formula, source, volume of the unit cell
"BaIn4Ir (Pmma, 12 atoms per cell, 273 K, diffraction)", experimental, "300.4 Å³, or 25.03 Å³ per atom"
"Pd17Se15 (cubic, Rh17S15 type, Pm-3m, Z = 2, sample described as Pd1.1Se, X-ray powder diffraction)", experimental, "1192 Å³, or 18.63 Å³ per atom"
"In2S3 (tetragonal, I41/amd, Z = 16, powder XRD)", experimental, "1875 Å³, or 23.44 Å³ per atom"
"ThAgPO (P4/nmm, Z = 2)", experimental, "138.2 Å³, or 17.27 Å³ per atom"
"CuI (F-43m, Z = 4, diffraction)", experimental, "221.9 Å³, or 27.74 Å³ per atom"
"K4Li2TiGe4O13 (P4nc, 48 atoms per cell, 293 K, diffraction)", experimental, "696.8 Å³, or 14.52 Å³ per atom"
"SrAl12O19 (hexagonal, P63/mmc, 64 atoms per cell)", experimental, "587.6 Å³, or 9.18 Å³ per atom"
"Nb3Si (Pm-3m, 4 atoms per cell, diffraction)", experimental, "75.15 Å³, or 18.79 Å³ per atom"
"SmRhSn (Fe2P type, P-62m, Z = 3, X-ray diffraction)", experimental, "191.8 Å³, or 21.31 Å³ per atom"
"Ca2Ta2O7 (Fd-3m, Z = 8, diffraction)", experimental, "1115 Å³, or 12.67 Å³ per atom"
"Sb2NiO4 (tetragonal, P42/mbc, 28 atoms per cell)", experimental, "414.6 Å³, or 14.81 Å³ per atom"
"H10C4O (P1, 30 atoms per cell, 110 K, diffraction)", experimental, "239.6 Å³, or 7.99 Å³ per atom"